DFT results

HSE06 predicts that lithium hexafluoroniobate (No. 12) has a calculated energy gap of 7.5 eV.
HSE06 predicts that LiGaP2Se6 (No. 163) has a calculated energy gap of 1.8 eV.
WC gives Zr2GaN (No. 166) a calculated energy gap of 0.0 eV.
HSE06 predicts that CsLi6NbO6 (No. 166) has a calculated energy gap of 5.2 eV.
HSE06 gives Co2PdGe2 (No. 127) a calculated energy gap of 0.0 eV.
SG4 predicts that WMoSi3C5 (No. 160) has a calculated energy gap of 0.0 eV.
HSE06 predicts that a randomly substituted solid solution of SrInYO4 (No. 62) has a calculated energy gap of 4.5 eV.
HSE03 gives TaPtS4 (P2/m) (at 0.5 GPa) a calculated energy gap of 0.0 eV.
r2SCAN gives rhombohedral lanthanum oxyfluoride a calculated energy gap of 4.7 eV.
r2SCAN gives ReIr4 (No. 87) a calculated energy gap of 0.0 eV.
HSE06 gives Ga3Al4SbAs6 (No. 146) a calculated energy gap of 2.0 eV.
In experiments on CsInTe2 (I4/mcm), the band gap is 2.16 eV. PBE0 gives CsInTe2 (C2/c) a calculated energy gap of 2.9 eV.
r2SCAN predicts that Ag2HgSiSe3Te (Cm) has a calculated energy gap of 0.3 eV.
HSE06 gives CsLi2F3 (Cmcm) a calculated energy gap of 8.8 eV.
HSE06 gives Cs2Li3I5 (No. 12) a calculated energy gap of 5.0 eV.
HSE06 gives CaMgIn2Cl6 (R-3) a calculated energy gap of 4.4 eV.
LDA gives SiCl3 (R-3) (at 6 GPa) a calculated energy gap of 4.0 eV.
r2SCAN gives Ag5Al3 (No. 12) a calculated energy gap of 0.0 eV.
HSE06 gives InGaHfF6 (No. 5) a calculated energy gap of 4.5 eV.
HSE06 gives LaMn4O(BO3)3 (No. 8) a calculated energy gap of 3.9 eV.
HSE06 predicts that SrCuMgF6 (No. 163) has a calculated energy gap of 4.4 eV.
Measurements on unstrained MgTe (F-43m) find a band gap of 3.6 eV. r2SCAN50 predicts that MgTe (F-43m) (+4.5% shear strain between [001] and [110]) has a calculated energy gap of 5.4 eV.
In experiments on undoped Cu2ZnSn0.5Ge0.5S4 (alloy, I-4), the band gap is 1.94 eV (UV-vis diffuse reflectance). HSE06 predicts that a randomly substituted solid solution of Cu2ZnSn0.5Ge0.5S4 (No. 82) has a calculated energy gap of 1.6 eV.
HSE06 gives NaNiAsO4 (No. 148) a calculated energy gap of 4.8 eV.